Computed values

[HSE06] KBiO3 [R-3]: volume per atom = 17.1 A^3/atom
[optB88-vdW] cubic Mg2Si [Fm-3m, cubic]: volume per atom = 21.2 A^3/atom; vs measured: volume = 21.34 Å³/atom (diffraction)
[MACE-MPA-0 (machine-learned potential)] Na2LiSc6Nb3N12 [Fmm2]: volume per atom = 11.5 A^3/atom
[PET-OMat-S (machine-learned potential)] orthorhombic Zr3SnSi [Cmmm, orthorhombic]: volume per atom = 20.9 A^3/atom
[r2SCAN+rVV10] tetragonal ordered BeTe0.25Se0.75 [I-42m, tetragonal]: volume per atom = 18.3 A^3/atom
[r2SCAN+rVV10] monoclinic Ge3Se2S [C2/m, monoclinic]: volume per atom = 21.0 A^3/atom
[r2SCAN+U+rVV10] trigonal Ti3SBr4Cl3 [P3, trigonal]: volume per atom = 25.1 A^3/atom
[r2SCAN+rVV10] monoclinic Li2Pb2O3 [P2_1/c, monoclinic]: volume per atom = 16.9 A^3/atom